Ge$_{2}$AsTe$_{3}$ [Immm] by r²SCAN+rVV10 -> states at the Fermi level per eV per atom of its element (Ge 4s) 0.031, states at the Fermi level per eV per atom of its element (Ge 4p) 0.51, states at the Fermi level per eV per atom of its element (As 4s) 0.015, states at the Fermi level per eV per atom of its element (As 4p) 0.93, states at the Fermi level per eV per atom of its element (Te 5s) 0.052, states at the Fermi level per eV per atom of its element (Te 5p) 0.17
La (0001) (P6$_{3}$/mmc) covered by TiAl (101) (P4/mmm) by r²SCAN+rVV10 -> work of separation 2.42 J/m², shortest distance across 2.97 Å, contact potential 1.09 eV
KTaO3 [Pm-3m], started as P4mm by DD-r²SCANH -> computed band gap 4.0 eV; vs experiment: band gap = 3.5 eV (powder, diffuse reflectance)
BaRhPdIn2 [P4/nmm] by r2SCAN -> colour CIELAB (L*) 83, colour CIELAB (a*) -2, colour CIELAB (b*) 11, colour CIELAB (C*) 11
BaAg2SiO4 [I222] by r2SCAN -> bulk over shear modulus 3.09, longitudinal sound speed 4.57 km/s, transverse sound speed 2.17 km/s, mean sound speed 2.44 km/s, Debye temperature 297 K, minimum lattice thermal conductivity 0.83 W/(m K)
SrCu2GeSe4 [Pmn21] by HSE06 -> computed least direct gap 1.73 eV, computed band gap with spin-orbit coupling 1.69 eV
RbLiMgO2 [C2/m], no spin by r2SCAN -> volume 14 Å³ per atom
TlLa$_{2}$IO$_{8}$ [C2/m] by r2SCAN -> energy above hull 69 meV/atom, cohesive energy 4.71 eV/atom, density 6.71 g/cm³, formation energy with spin-orbit coupling -1.871 eV/atom